DFT results

trigonal Ba₅Rh₂O₉ in P321
functional: r2SCAN meta-GGA
Bader partial charge averaged over Ba sites: 1.55 e
Bader partial charge averaged over Rh sites: 1.47 e
Bader partial charge averaged over O sites: -1.19 e

Si₃Ge(112) [diamond structure (110)]/Ga₂AsP(112) [zincblende (110)] stack
functional: r2SCAN+rVV10
interfacial work of separation: 2.53 J/m2
minimum distance across the interface: 2.29 Å
potential step due to the interface dipole: 0.14 eV

orthorhombic TaRuSe₄ in Pmn2₁
functional: r2SCAN+rVV10
magnetic moment: 0.0 μB per atom

Zr4GaSi in I422
functional: DFT (PBEsol)
lowest zone-centre optic mode frequency (negative when imaginary): 115.6 cm⁻¹

a-Ge–Te–Se (31 at.% Ge, 17 at.% Te and 52 at.% Se)
functional: r2SCAN+rVV10
remark: a learned potential made the glass; this method failed its lab check; its conductivities tend to be low
κAF at 100 K: 0.125 W/m-K
κAF at 150 K: 0.133 W/m-K
κAF at 200 K: 0.136 W/m-K
κAF at 250 K: 0.138 W/m-K
κAF at 400 K: 0.140 W/m-K
κAF at 500 K: 0.141 W/m-K

monoclinic AlB₃N₄ in Cm, uniaxially strained by -0.8% along [100]
functional: r2SCAN+rVV10
E_strain: 0.458 meV per atom
uniaxial stress σ (positive in tension): -1.738 GPa

orthorhombic V₅Cr in Cmmm
functional: r2SCAN meta-GGA
magnetic moment: 0.2 μB per atom

CuAl₂O₄ spinel
functional: r2SCAN+rVV10
net magnetic moment of the simulation cell (spin only): 8 μ_B
max. atomic spin moment ms: 0.673 μ_B

hexagonal La₂PdAs₂ in P6₃/mmc, pressure: 1.5 GPa
functional: DFT (PBEsol)
average DOS within approximately ±0.2 eV of the Fermi level: 0.231 states/eV per atom

15R-SiC in R3m, uniaxially strained by +0.8% along [11-20]
functional: HSE06 hybrid DFT
lowest zone-centre optic mode frequency (negative when imaginary): 169.0 cm⁻¹

tetragonal RbKBa₂P₂ in P-4m2, 1:1 superlattice
functional: r2SCAN meta-GGA
directionally averaged hole effective mass (harmonic mean): 1.272 m₀

monoclinic NaTlWS₄ in P2₁/m
functional: r2SCAN+rVV10
formation enthalpy: -0.8 eV per atom

rhombohedral Hf₃ZrS₈ in R-3m, uniaxially strained by +3.6% along [1-100], zero transverse strain
functional: optB88-vdW
electron band mass: 0.54 m₀

monoclinic Au₂P₃ in C2/m, (110) surface, a half layer of Au termination above Au and P
functional: r2SCAN meta-GGA
specific surface energy: 0.9 J/m2

TiRh3Zn2 in Cmmm
functional: r2SCAN meta-GGA
bulk modulus B: 204 GPa

orthorhombic SrPtSn₂ in Immm
functional: r2SCAN meta-GGA
spectral reflectance R(λ) at 450 nm: 44 %
spectral reflectance R(λ) at 550 nm: 46 %
spectral reflectance R(λ) at 633 nm: 49 %
spectral reflectance R(λ) at 650 nm: 49 %

tetragonal PbTiO₃
functional: r2SCAN meta-GGA
formation enthalpy: -2.6 eV per atom
experimental value: formation enthalpy = -1198.7 kJ/mol (macedonite, 298.15 K)

triclinic TlIn₂F₄ in P1
functional: r2SCAN meta-GGA
E_hull: 63 meV per atom
crystal binding energy relative to isolated atoms: 3.62 eV per atom
calculated density: 6.40 g/cm3
spin-orbit-corrected formation energy per atom: -2.102 eV per atom

monoclinic RbBS₃ in P2₁/c, Br_S center, Wyckoff 4e, fractional coordinates (0.06, 0.7, 0.87), defect formation energy minimized over allowed chemical potentials
functional: r2SCAN with HSE06 band edges
remark: further charges may be stable
ΔEf(q = +1) with the Fermi energy at the VBM: 0.57 eV
ΔEf(q = 0) with the Fermi energy at the VBM: 2.06 eV
ΔEf(q = -1) with the Fermi energy at the VBM: 3.46 eV

hexagonal WMoS₄ in P-6m2, uniaxially strained by -3% along [11-20]
functional: HSE06+D3(BJ)
theoretical Eg: 1.5 eV
experimental value: unstrained WMoS4 (alloy, P63/mmc): band gap = 1.4 eV (photoluminescence at ambient conditions)

trigonal Sc₂Ru₄Al₃ in P-3m1
functional: r2SCAN meta-GGA
mean Sc Bader volume: 9.5 Å^3
mean Ru Bader volume: 22.7 Å^3
mean Al Bader volume: 8.6 Å^3

rhombohedral BaSrNF in R3m
functional: r2SCAN meta-GGA
remark: signs depend on the cell's orientation
linear electro-optic coefficient r22: 11.9 pm/V
linear electro-optic coefficient r13: 8.52 pm/V
linear electro-optic coefficient r51: 7.11 pm/V
linear electro-optic coefficient r33: -0.92 pm/V

orthorhombic PtGe₂ in Pnnm, isolated Si impurity
functional: r2SCAN meta-GGA
remark: it replaces Ge
solution enthalpy at the solid solubility limit: 0.24 eV
change in volume on solute incorporation: -2.3 Å³ per solute atom

tetragonal CaCuTeF in P4/nmm, (001) plane strained biaxially by -1.5%
functional: LAK
average volume per atom: 19 Å³ per atom

hexagonal SrAuAs in P6₃/mmc
functional: DFT (PBEsol)
remark: doubtful: differences from other cells or methods may come from unequal k-meshes, smearings or other settings
lowest zone-centre optic mode frequency (negative when imaginary): 53.34 cm⁻¹

ZnIn4P4Se in R3m, +2.4% biaxial strain in the (0001) plane, other dimensions held
functional: r2SCAN meta-GGA
electron band mass: 0.07 m₀

monoclinic Sm₂Ge₂O₇ in C2/m
functional: HSE06 hybrid DFT
remark: 4f moments left out
magnetic moment: 0.0 μB per atom

BeAg2PbS4 in I-4
functional: rSCAN
remark: doubtful: it includes the strain energy of another functional's geometry
formation enthalpy: -0.4 eV per atom

orthorhombic BaLa₂FeN₄ in Cmcm
functional: r2SCAN meta-GGA
remark: has imaginary modes
phonon ω_min (imaginary modes negative): -58 cm⁻¹

monoclinic Sr₃MgAg₃ in C2/m
functional: r2SCAN meta-GGA
DOS at the Fermi level: 0.52 per eV per atom

AgMgNiF6 in C2/c
functional: r2SCAN+U
C11: 145 GPa
C12: 73.2 GPa
C13: 66.5 GPa
C22: 124 GPa
C23: 61.5 GPa
C33: 88.4 GPa

monoclinic Tl₂AlPu₃O₁₂ in C2/m
functional: HSE06 hybrid DFT
theoretical direct band gap: 2.41 eV